thallium lead telluride Tl4PbTe3 in I4/mcm, geometry from r2SCAN plus rVV10 nonlocal correlation
functional: r2SCAN0
computed band gap: 1.2 eV
experiment: band gap 0.19 eV (tetragonal, single crystal, ellipsometry / UV-vis diffuse reflectance)

ordered MgIn0.25Ga1.75Te4 in P1
functional: HSE06 hybrid DFT
computed band gap: 1.3 eV

Al2BAs3 in I-4m2, at 2 GPa
functional: HSE06 hybrid DFT
computed band gap: 1.5 eV

Pb2TeBrCl in C2/m
functional: DFT-LDA
computed band gap: 1.6 eV

LiAcOBr2 in P4/nmm
functional: HSE06 hybrid DFT
computed band gap: 5.3 eV

chalcopyrite silver gallium ditelluride
functional: G0W0 with spin-orbit coupling
computed band gap: 1.2 eV
experiment: band gap 1.36 eV

scandium tin sulfide Sc2SnS in R3m
functional: HSE06 hybrid DFT
computed band gap: 0.0 eV

VSe2Br2 in P-1
functional: r2SCAN+rVV10
computed band gap: 1.2 eV